Simulation summary

an optimally tuned hybrid (PBE-based, with a spin-orbit correction) gives scheelite-type sodium bismuth tungstate [I$\bar{4}$, no. 82] a calculated excess of the least direct gap over the band gap, by the optimally tuned hybrid of 0.38 eV.
HSE06 predicts that copper indium oxide (CuInO$_{2}$) [P6$_{3}$/mmc, no. 194] (at the lattice parameters of CuGaO$_{2}$) has a calculated band gap of 2.4 eV.
r2SCAN predicts that a sheet of Cr2Cl3Br3 has a lattice constant a of 6.205 Å, a mean distance to the nearest neighbour of 2.414 Å, a height between the outermost atoms of 2.768 Å and a mean distance from Cl to its 2 nearest neighbours of 2.363 Å.
LDA predicts that perovskite-type Sc$_{3}$InB has a density of 4.50 g/cm³ and a states at Fermi level of 1.05 per eV per atom.
r2SCAN gives Hf$_{3}$TcCl$_{2}$ [P4mm, no. 99] a spin polarisation of the current, negative for the minority spin of 0.0 %.
PBE predicts that ThB6 [Pm-3m] (no spin) has a volume of 10 Å³/atom. In the lab, ThB6 (Pm-3m) shows a volume of 9.94 Å³/atom (diffraction).
r2SCAN predicts that BaLaMgRuO$_{6}$ [F$\bar{4}$3m, no. 216] has a largest atomic moment of 1.52 μB, a magnetisation of 0.00 T and a lead of parallel spins over the best other order of -47 meV per magnetic atom.
MS2 gives indium(I) bromide (InBr) [Cmcm, no. 63] (at the lattice parameters of InI) a calculated smallest direct gap of 1.559 eV. Experimentally, unstrained InBr (Cmcm) has a smallest direct gap of 2.33 eV (2 K, polarised reflection).
r²SCAN+rVV10 predicts that Li2CaGe2 [I4/mmm] has an energy of formation of -0.5 eV/atom.
HSE06@PBE gives neutral antisite Si on the Sn sublattice in Sn$_{2}$GeSiO$_{8}$ [C2/m, no. 12] (36 atoms per supercell) a calculated widest gap near the Fermi level of 3.192 eV and a calculated gap between filled and empty levels of 3.192 eV.
PBEsol gives NbZr$_{3}$N$_{4}$ [P$\bar{6}$m2, no. 187] an energy of formation of -1.7 eV/atom.
r2SCAN gives vanadium monoxide (VO) [P6$_{3}$/mmc, no. 194] an energy of formation of -1.9 eV/atom. In the lab, VO (face-centred cubic, NaCl type, Fm-3m) shows a formation enthalpy of -432 kJ/mol (298 K).
r2SCAN gives VCoCuAl$_{4}$ [P4/mmm, no. 123] a shear modulus of 90 GPa and a Young's modulus of 222 GPa.
PBE gives NaYSe$_{2}$ [R$\bar{3}$m, no. 166] a mean electron mass of 0.53 m_e.
r2SCAN gives alpha-sodium aluminate [R$\bar{3}$m, no. 166] a bulk modulus of 150 GPa.
Boltzmann equation in r²SCAN+rVV10 gives dysprosium chloride (DyCl$_{3}$) [Cmcm, no. 63] a mean lattice thermal conductivity at 300 K by the Boltzmann equation in r2SCAN of 3.18 W/(m K), a lattice thermal conductivity in its worst direction at 300 K by the Boltzmann equation in r2SCAN of 0.93 W/(m K), a share of the lattice thermal conductivity that is tunnelling between modes at 300 K by the Boltzmann equation in r2SCAN of 4 %, a mean width of the phonons, as a share of their frequency, in r2SCAN with dispersion forces at 300 K of 2.8 % and a ratio of the lattice thermal conductivity in r2SCAN with dispersion forces at 300 K in the best direction to that in the worst of 5.8.
PBE predicts that Pt [Fm-3m] (-2.4% uniaxial strain along [110]) has a calculated band gap of 0.0 eV. In the lab, unstrained Pt (Fm-3m) shows a band gap of 0 eV (a metal, no gap).
VASP (PBEsol) predicts that ZnTe doped to 10^17.5 cm⁻³ with copper and grown at 320 °C with the anion chemical potential a fraction 0.3 of the way from the anion-poor to the anion-rich limit has a log10 of the holes per cm³ of 17.37, a log10 of the solubility per cm³ of 17.81 and a supersaturation of -0.0679 eV.
HSE06+D3 gives I-copper tungsten selenide a volume of 22 Å³/atom.
r2SCAN gives lithium hydrogen selenide (LiHSe) [Ama2, no. 40] an energy of formation of -0.7 eV/atom.
r²SCAN+rVV10 gives KMn$_{2}$AsTe [I4mm, no. 107] a density of 4.51 g/cm³, an energy above competing phases of -7 meV/atom and a cohesive energy of 3.43 eV/atom.
PBEsol gives BaZn2Si2 [I4/mmm] (on the lattice of BaMg2Si2) a calculated band gap of 0.0 eV.
GW (G0W0@PBE) predicts that calcium magnesium nitride (CaMg$_{2}$N$_{2}$) [P$\bar{3}$m1, no. 164] (under biaxial strain of -2.4% in the (0001) plane) has a calculated band gap of 3.3 eV. Experiment gives unstrained CaMg2N2 (P-3m1) a band gap of 3.25 eV (powder, optical reflectance).
r2SCAN gives Re$_{3}$As$_{7}$ [Im$\bar{3}$m, no. 229] a calculated band gap of 0.0 eV.
HSE06 with charge correction, and PBE+U band edges corrected to HSE06 gives GaN:Sr a level above the valence edge of 1.083 eV.
r²SCAN+rVV10 gives Bi$_{2}$Th$_{3}$O$_{7}$Se$_{2}$ [R$\bar{3}$m, no. 166] a density of 9.03 g/cm³, an energy above competing phases of 28 meV/atom and a cohesive energy of 6.52 eV/atom.
PBE+D3(BJ) predicts that a nanosheet of Sn$_{2}$PtSSe$_{5}$ [Cm, no. 8] (1-layer) (remark: doubtful) has a surface ionization energy of 6.0 eV.
r2SCAN predicts that SrY$_{2}$Al$_{2}$O$_{7}$ [I4/mmm, no. 139] has a density of 5.39 g/cm³, an energy above competing phases of 1 meV/atom and a cohesive energy of 6.64 eV/atom.
r²SCAN+rVV10 predicts that In$_{4}$Te$_{4}$SeS [P1, no. 1] has a mean electron mass of 0.18 m_e.
PET-OMAD-S (machine-learned potential) predicts that Pd$_{2}$In$_{3}$ [P$\bar{3}$m1, no. 164] (remark: without LO-TO splitting) has a top optical phonon of 185 cm-1.
PBE+D3(BJ) gives a sheet of As2Se3 [C2/m] (1 layer) a cleavage energy of 0.5 J/m2.
r2SCAN gives Nd2TiO2Se3 [C2221] a density of 5.90 g/cm³ and an energy above competing phases of 33 meV/atom.